{"formula": "Cu3BrCl3", "sg": "P6_3/m", "xc": "r2SCAN+U+rVV10", "main component Vzz of the EFG tensor at Cu [×10²¹ V/m²]": -0.89, "asymmetry parameter η of the Cu EFG tensor": 0.38, "modulus of the copper nuclear quadrupole coupling e²Qq/h [MHz]": 4.71, "position of the highest-frequency peak in the copper NQR spectrum [MHz]": 2.41, "main component Vzz of the EFG tensor at Br [×10²¹ V/m²]": -21.1, "asymmetry parameter η of the Br EFG tensor": 0.00}
{"formula": "amorphous 82.4SiO2-9.4Y2O3-8.2B2O3 (mol%)", "xc": "DFT (r2SCAN)", "remark": "a learned potential made the glass", "static dielectric constant": 5.280}
{"formula": "MgZn2O3", "sg": "I4/mmm", "xc": "evGW@r2SCAN", "calculated bandgap energy [eV]": 4.42, "measured": "MgZn2O3 (alloy, P63mc): band gap = 3.99 eV (film, optical transmission)"}
{"formula": "K2PtU3O12", "sg": "R-3m", "xc": "DFT (r2SCAN)", "mh* (ab plane) [m0]": 1.3, "hole effective mass along c [m0]": 2.3}
{"formula": "TiSOCl6", "sg": "P-1", "case": "biaxially strained by -2% in the (001) plane", "xc": "HSE06+D3(BJ)", "calculated bandgap energy [eV]": 3.62}
{"formula": "titanium disilicide (010) (C49 type) covered by copper (111)", "xc": "r2SCAN+rVV10", "equilibrium interfacial distance d0 [Å]": 1.88}
{"formula": "InAl3Sb4", "sg": "P-43m", "case": "121Sb Mössbauer spectrum", "xc": "r2SCAN+rVV10", "Sb isomer shift relative to InSb [mm/s]": 1.22, "e²qQ for Sb [mm/s]": -1.20, "main component Vzz of the EFG tensor at Sb [×10²¹ V/m²]": 2.73, "asymmetry parameter η of the Sb EFG tensor": 0.00}
{"formula": "CuTe", "sg": "P6_3/mmc", "case": "spin-unpolarized", "xc": "r2SCAN+rVV10", "mean atomic volume [Å³ per atom]": 25.6, "measured": "CuTe (Pmmn): volume = 22.45 Å³/atom (diffraction)"}
{"formula": "Ir2Ga", "sg": "Cmc2_1", "xc": "DFT (r2SCAN)", "interband ε2 at 0.5 eV": 35, "interband ε2 at 0.75 eV": 57, "interband ε2 at 1 eV": 37, "interband ε2 at 1.25 eV": 38, "interband ε2 at 1.5 eV": 41, "interband ε2 at 2 eV": 33}
{"formula": "BaCuFeF7", "sg": "Cc", "xc": "hybrid DFT (HSE06)", "calculated smallest direct gap [eV]": 3.91}
{"formula": "Ag2GeTe4", "sg": "I-42m", "xc": "r2SCAN+rVV10", "reflectivity at 450 nm [%]": 23, "reflectivity at 550 nm [%]": 20, "reflectivity at 633 nm [%]": 33, "reflectivity at 650 nm [%]": 34}
{"formula": "FeNi6Ga", "sg": "P4/mmm", "xc": "DFT (r2SCAN)", "B0 [GPa]": 206}
{"formula": "NaLi2CuH4", "sg": "I-42m", "xc": "DFT (r2SCAN)", "modulus of the lithium nuclear quadrupole coupling e²Qq/h [MHz]": 0.099, "position of the highest-frequency peak in the lithium NQR spectrum [MHz]": 0.050, "main component Vzz of the EFG tensor at Cu [×10²¹ V/m²]": 0.44, "asymmetry parameter η of the Cu EFG tensor": 0.00, "modulus of the copper nuclear quadrupole coupling e²Qq/h [MHz]": 2.32, "position of the highest-frequency peak in the copper NQR spectrum [MHz]": 1.16}
{"formula": "amorphous 71.8SiO2-12.8B2O3-9La2O3-6.4Y2O3 (mol%)", "xc": "DFT (r2SCAN)", "remark": "a learned potential made the glass", "static dielectric constant": 7.850}
{"formula": "VAu2", "sg": "Immm", "xc": "DFT (r2SCAN)", "average self-force constant of V [N/m]": 119, "average self-force constant of Au [N/m]": 126}
{"formula": "FeNi4", "sg": "I4/m", "xc": "DFT (r2SCAN)", "Bader partial charge averaged over Fe sites [e]": 0.49, "Bader partial charge averaged over Ni sites [e]": -0.12}
{"formula": "HfTi2TaN4", "sg": "P2/m", "xc": "DFT (r2SCAN)", "reflectivity at 450 nm [%]": 64, "reflectivity at 550 nm [%]": 84, "reflectivity at 633 nm [%]": 90, "reflectivity at 650 nm [%]": 90}
{"formula": "Ba3InP3", "sg": "Pnma", "xc": "r2SCAN+rVV10", "electron effective mass [m0]": 0.41}
{"formula": "C26H36N2O4", "sg": "P-1", "xc": "r2SCAN+rVV10", "per-atom electron population of the occupied C(2p) states": 2.8, "VBM-referenced center of mass of the occupied C 2p partial DOS [eV]": -5.23, "per-atom electron population of the occupied H(1s) states": 0.7, "VBM-referenced center of mass of the occupied H 1s partial DOS [eV]": -5.60, "per-atom electron population of the occupied O(2p) states": 4.5, "VBM-referenced center of mass of the occupied O 2p partial DOS [eV]": -4.96}
{"formula": "Al3NP2", "sg": "Imm2", "xc": "DFT (r2SCAN)", "electron effective mass [m0]": 0.36}
{"formula": "Pb4HgS5", "sg": "I4", "xc": "PET-OMAD-S (machine-learned potential)", "remark": "without LO-TO splitting", "maximum zone-center phonon frequency (no LO-TO splitting) [cm^-1]": 218}
{"formula": "(110)-oriented WRu2Zn surface", "sg": "Fm-3m", "case": "t_film = 4.3 Å", "xc": "vdW-DF3-opt1", "electron work function [eV]": 5.06}
{"formula": "NbFe4In", "sg": "F-43m", "xc": "DFT (r2SCAN)", "DOS at EF [per eV per atom]": 0.43}
{"formula": "SrCuIn", "sg": "C2/m", "xc": "DFT (r2SCAN)", "Bader partial charge averaged over Sr sites [e]": 1.32, "Bader partial charge averaged over Cu sites [e]": -0.68, "Bader partial charge averaged over In sites [e]": -0.65}
{"formula": "V3AuC", "sg": "Pm-3m", "xc": "DFT (r2SCAN)", "interband ε2 at 3 eV": 16, "interband ε2 at 5 eV": 8.3}
{"formula": "TaNb2Au6In3", "sg": "Cmmm", "xc": "optB88-vdW", "average DOS within approximately ±0.4 eV of the Fermi level [states/eV per atom]": 0.469}
{"formula": "CaZnGa6", "sg": "P4/mmm", "xc": "DFT (r2SCAN)", "dip position in the reflection spectrum [nm]": 670, "reflectivity at the dip [%]": 63}
{"formula": "SrNiPuO6", "sg": "C2/c", "xc": "r2SCAN+U", "me*[010] [m0]": 11, "electron effective mass at 2° from the normal to the ab plane [m0]": 34}
{"formula": "alumina with a Nb3Cu metal gate", "xc": "DFT (r2SCAN)", "remark": "a learned potential made the glass", "vacuum work function of the separated metal slab [eV]": 3.96, "rigid work of separation [J m⁻²]": 2.09}
{"formula": "SmRh (111) deposited on tungsten disulfide (0001)", "xc": "r2SCAN+rVV10", "shortest interatomic distance across the interface [Å]": 2.34, "interface dipole potential [eV]": -0.69}
{"formula": "spinel ZnCr2S4", "xc": "vdW-DF2", "μ_spin(Cr) [μB]": 2.69}
{"formula": "Sc4Zr2Ti3Al19", "sg": "P4/mmm", "xc": "DFT (r2SCAN)", "shear modulus [GPa]": 78, "Young modulus [GPa]": 186}